Computed values

Within vdW-DF-C09, CaN2 (I4/mmm) is found to have a volume of 12 Å³ per atom.
Within DFT-r2SCAN, WV4 (#87) (ε_biax = +2% in the (001) plane) is found to have a volume of 14 Å³ per atom.
MnPt9Al2 (#123) was studied in DFT-r2SCAN, where its volume equals 15 Å³ per atom.
Within DFT-r2SCAN, Ti3Fe (Immm) is found to have a volume of 15 Å³ per atom.
Within HISS, Zr2Si (#140) is found to have a volume of 19 Å³ per atom. Experimentally, Zr2Si (I4/mcm) has a volume of 19.29 Å³/atom (diffraction).
Within r²SCAN+rVV10, KPbNpCl6 (#163) is found to have a volume of 33 Å³ per atom.
Within AM05, GaAl2InPAs3 (Pm) is found to have a volume of 23 Å³ per atom.
BaInO3 (#221) was studied in DFT-HSE06, where its volume equals 15 Å³ per atom.
Within r²SCAN+U, Sr3NiPtO6 (#167) is found to have a volume of 14 Å³ per atom.
BaCu4Se3 (#63) (ε_biax = +1.5% in the (100) plane) was studied in DFT-r2SCAN, where its volume equals 20 Å³ per atom.
MgBeSn2P4 (#82) was studied in DFT-r2SCAN, where its volume equals 22 Å³ per atom.
SnTi3C2Se2 (#156) (external pressure of 2 GPa) was studied in DFT-PBEsol, where its volume equals 15 Å³ per atom.
Ti2Pt2InSb (#122) was studied in DFT-r2SCAN, where its volume equals 20 Å³ per atom.
Within DFT-r2SCAN, Si is found to have a volume of 20 Å³ per atom. As measured, it has a volume of 20.02 Å³/atom (298 K, diffraction).
Within DFT-r2SCAN, YScPdCu (#216) is found to have a volume of 19 Å³ per atom.
ZrTi3O8 (#6) (-2.4% [010] uniaxial strain) was studied in DFT-r2SCAN, where its volume equals 12 Å³ per atom.
ScRhGa5 (#123) was studied in WC, where its volume equals 17 Å³ per atom.
MnOs3 (P63/mmc) was studied in DFT-r2SCAN, where its volume equals 14 Å³ per atom.
SnZn3Se2STe (Cm) was studied in DFT-PBEsol, where its volume equals 25 Å³ per atom.
Fe2Ga(AsO4)3 (C2) was studied in DFT-HSE06, where its volume equals 15 Å³ per atom.
Mo5Cr3 (#123) was studied in PET-OMat-S (machine-learned potential), where its volume equals 14 Å³ per atom.
ZnSc4N3 (P63/mmc) was studied in DFT-r2SCAN, where its volume equals 14 Å³ per atom.
Within r²SCAN+rVV10, C15H12N10O2 (#2) is found to have a volume of 10 Å³ per atom.
Within DFT-r2SCAN, Sr2Mg3Pd2 (#12) is found to have a volume of 25 Å³ per atom.
Within HSEsol, ZrPtAl (#189) is found to have a volume of 17 Å³ per atom.
AgZn2 (#8) was studied in DFT-r2SCAN, where its volume equals 15 Å³ per atom.
YReO4 (#63) was studied in DFT-r2SCAN, where its volume equals 13 Å³ per atom.
Within DFT-r2SCAN, Hf2CoIrBi2 (#6) is found to have a volume of 21 Å³ per atom.
Zr2TaNbGe2 (Immm) was studied in DFT-r2SCAN, where its volume equals 19 Å³ per atom.
Sc5Mg4Ag (P4/mmm) was studied in DFT-r2SCAN, where its volume equals 23 Å³ per atom.
Within r²SCAN+rVV10, LaMgInSe3 (#63) is found to have a volume of 30 Å³ per atom.
Within DFT-r2SCAN, MgRhB (#180) is found to have a volume of 12 Å³ per atom.